With r2SCAN, we obtain for Ir2 La2 Zn3 in C2/m (remark: metallic, and in good metals electrons carry most of the heat) a Pugh's ratio B/G of 2.76, a longitudinal speed of sound of 3.80 km/s, a shear-wave speed cs of 1.88 km/s, an average sound speed v_avg of 2.11 km/s, a θ_Debye of 230 K and a minimum phonon thermal conductivity of 0.57 W/(m·K).
Calculations on H-type La₂Si₂O₇ in P-1 with GW (G0W0@r²SCAN) yield a VBM quasiparticle weight Z of 0.78 and a CBM quasiparticle weight Z of 0.82.
With r2SCAN, we obtain for Nb2 Ta5 Te1 in Pmmm a mean atomic volume of 18.4 A^3/atom.
Calculations on Fe1 O3 Sr1 in C2/m with HSE06 yield a maximum absolute local magnetic moment on Fe (atomic-sphere integration) of 3.78 Bohr magnetons and a maximum absolute local magnetic moment on O (atomic-sphere integration) of 0.23 Bohr magnetons. Measurements on Fe1 O3 Sr1 (Pm-3m) find an ordered moment of 0.3 μB (for O, approximate value, neutron diffraction). Measurements on Fe1 O3 Sr1 (cubic perovskite, Pm-3m) find an ordered moment of 2.7 μB (for Fe, spiral order, near-stoichiometric oxygen).
With HSE06, we obtain for Li2 O3 Ti1 in Immm a mean atomic volume of 8.5 A^3/atom. Measurements on Li2 O3 Ti1 (C2/c) find a volume of 8.86 Å³/atom (diffraction).
With r2SCAN, we obtain for a (1 1 2) slab of Ca1 H2 O7 P2 in C2/c (H-terminated, with O, O, O and H beneath, from the bulk band edges) a surface IP of 8.11 eV.
With r²SCAN + SOC, we obtain for Cs2 S3 in Cmc2₁ (remark: The undoped crystal's own electrons and holes change the coefficient by 10 μV/K or more up to 10¹⁸ per cm³ at 900 K, and the second set's often at heavier doping and lower temperature too. Those values hang on the gap, and on giving electrons and holes the same relaxation time. r2SCAN usually makes a gap too narrow. HSE06 gives these bands a gap of 2.41 eV; The holes are so heavy that they may hop rather than move in bands, which the calculation assumes) a 900 K conductivity-to-relaxation-time ratio (undoped) of 0.00053 ×10¹⁸ per Ω m s.
With HSE06, we obtain for a (1 1 0) slab of Be1 Mg1 O2 in Pna2₁ (BeO-terminated, with BeO beneath, from the bulk band edges) a surface electron affinity χ of 1.98 eV.
Calculations on Ca3Cu6Ga5 in Immm with r2SCAN yield an optical reflectivity R at 450 nm of 53 %, an optical reflectivity R at 550 nm of 63 %, an optical reflectivity R at 633 nm of 64 % and an optical reflectivity R at 650 nm of 65 %.
With r²SCAN shifted to the HSE06 gap, we obtain for CsB7O10(OH)2 in C2/c a refractive index at 589 nm for light polarized at 6° to a of 1.52, a refractive index along the b axis at 589 nm of 1.52 and a refractive index at 589 nm nearly normal to the ab plane of 1.58.
Calculations on Ag2 Br6 In1 Na1 in R3 with HSE06 yield a theoretical electronic band gap of 2.49 eV.
Calculations on PrNi in Cmcm (on the r2SCAN structure) with RPA yield a ΔHf of -0.31 eV per atom. Experiment gives it a formation enthalpy of -56.2 kJ/mol, or -0.291 eV per atom (by direct synthesis calorimetry).
Calculations on the Zn_Sr defect in double perovskite Sr₂ZnWO₆ in P2₁/c (at the chemical potential limit most favorable to the defect) with r²SCAN with HSE06 band edges (remark: further charges may be stable; The perfect crystal gains by a distortion that a defect or a carrier set off in another calculation, so it is probably unstable at 0 K, and these numbers are for the undistorted form) yield a midgap formation energy of 1.76 eV.
Calculations on NaAlVF6 in P-31c with r²SCAN+U yield a paramagnetic Curie temperature θp of -2.2 K.
With r2SCAN, we obtain for Se2 Si1 in I-42d ((001) plane strained biaxially by +3.6%, remaining dimensions unchanged) a strain energy per atom of 8.766 meV atom⁻¹ and a mean in-plane normal stress in the tension-positive convention of 1.408 GPa.
Calculations on BaRu2Ge2B in P4/mmm with r2SCAN (remark: metallic, and in good metals electrons carry most of the heat) yield a Pugh's ratio B/G of 1.39, a longitudinal speed of sound of 5.03 km/s, a shear-wave speed cs of 3.05 km/s, an average sound speed v_avg of 3.37 km/s, a θ_Debye of 379 K and a minimum phonon thermal conductivity of 0.89 W/(m·K).
Calculations on a (1 1 0) slab of Ag1 La5 Zn4 in P4/mmm (film thickness 10.5 Å) with HSE12s (remark: doubtful: it includes the strain energy of another functional's geometry) yield an E_surf of 0.81 J/m2.
With HSE06, we obtain for a (1 0 0) slab of Al1 Au2 Ba1 Ga1 in I-4m2 (film thickness 4.5 Å) a theoretical electronic band gap of 0.00 eV.
With r2SCAN, we obtain for C2 Ga1 Mo2 Ti1 in P6₃/mmc a bulk elastic modulus of 237 GPa.
With r²SCAN + SOC, we obtain for n-type conduction in As1 Bi2 S2 in C2/m (remark: The undoped crystal's own electrons and holes change the coefficient by 10 μV/K or more up to 10¹⁹ per cm³ at 300 K, up to 10²⁰ at 600 K and up to 10²⁰ at 900 K, and the second set's often at heavier doping and lower temperature too. Those values hang on the gap, and on giving electrons and holes the same relaxation time. r2SCAN usually makes a gap too narrow. HSE06 gives these bands a gap of 0.12 eV) a Seebeck coefficient S at T = 300 K and doping concentration 1e+18 cm⁻³ of -70 μV K⁻¹, a Seebeck coefficient S at T = 300 K and doping concentration 1e+19 cm⁻³ of -197 μV K⁻¹, a Seebeck coefficient S at T = 300 K and doping concentration 1e+20 cm⁻³ of -94 μV K⁻¹ and a Seebeck coefficient S at T = 300 K and doping concentration 1e+21 cm⁻³ of -28 μV K⁻¹.
Calculations on Au1 Bi1 O1 Se1 in Cmme (same cell size and shape as YAuOSe) with PBEsol yield a lowest zone-centre optic mode frequency (negative when imaginary) of 20.53 cm-1.
With r²SCAN+rVV10 shifted to the HSE06 gap, we obtain for Cl8 K1 Na1 Y2 in P2/m a long-wavelength limit of the optical refractive index n∞ of 1.67, an ε_inf of 2.80, an index of refraction at 589 nm of 1.70, a Δn (long-wavelength limit) of 0.066, an optical anisotropy Δn (589 nm) of 0.073 and a Vd of 40.
With r2SCAN, we obtain for the (310) surface of Ca3YO4 in Pm-3m an E_surf of 0.95 J/m2.
With DD-RSH-CAM, we obtain for the Vac_Te defect in Mg3 Se1 Te2 in Cc (Wyckoff position 4a (0.39, 0.25, 0.64)) a (2+/0) thermodynamic transition level above the valence band edge of 2.22 eV, a (2+/0) thermodynamic transition level below the conduction band edge of 1.71 eV, a (0/−) thermodynamic transition level above the valence band edge of 3.40 eV, a (0/−) thermodynamic transition level below the conduction band edge of 0.52 eV, a (−/2−) thermodynamic transition level above the valence band edge of 3.84 eV and a (−/2−) thermodynamic transition level below the conduction band edge of 0.08 eV.
Calculations on V3Si2Ge4 in C2 with r2SCAN yield a density ρ of 6.696 g cm⁻³, an average nearest-neighbor distance of 2.533 Å, a lattice constant a of 4.696 Å, a lattice parameter b of 8.137 Å, a c lattice constant of 6.484 Å and an angle between the a and c axes of the conventional cell of 90.01 °.
Calculations on La3Ta2N6 in I4/mmm with r2SCAN yield an unscreened Drude ħω_p of 2.81 eV, a smallest principal Drude plasma energy ħω_p of 0.36 eV, a lowest plasmon energy of 1.19 eV, a width of the transparent window on the high-energy side of the plasmon of 0.99 eV, a solar absorptance of an opaque sample of 69 % and a T_vis of a 10 nm film of 66 %.
Calculations on alpha2-Ti₃Al with r2SCAN yield a ΔHf of -0.30 eV per atom. Measurements on it find a formation enthalpy of -100 kJ/mol.
Calculations on As1 Pd5 Zr1 in P4/mmm with r2SCAN yield an average DOS within approximately ±0.4 eV of the Fermi level of 0.352 states/eV per atom.
Calculations on Cu2 Se3 Zr1 in P2₁/m with r²SCAN+rVV10 yield an elastic constant C44 of 26.2 GPa, an elastic constant C55 of 17.7 GPa, an elastic constant C66 of 14.6 GPa, an elastic constant C15 of 5.4 GPa, an elastic constant C25 of 8.9 GPa and an elastic constant C35 of 20.1 GPa.
Calculations on the Vac_Mg defect in B9 Mg1 N1 in R-3m (at the chemical potential limit most favorable to the defect) with r²SCAN with HSE06 band edges (remark: further charges may be stable) yield a formation energy E_f of the defect with charge -1 for a Fermi level at the top of the valence band of 1.70 eV and a formation energy E_f of the defect with charge -2 for a Fermi level at the top of the valence band of 2.76 eV.
Calculations on Cl1 H3 Li1 N1 in Cmc2₁ with r²SCAN+rVV10 yield an E_hull of 0.0 meV atom⁻¹, a cohesive energy per atom of 3.43 eV per atom and a density ρ of 1.44 g cm⁻³.
Calculations on a (1 3 0) slab of As1 S2 Sc4 in Cmcm (ScAs-terminated, with 2 Sc beneath) with r2SCAN yield an E_surf of 0.90 J/m2.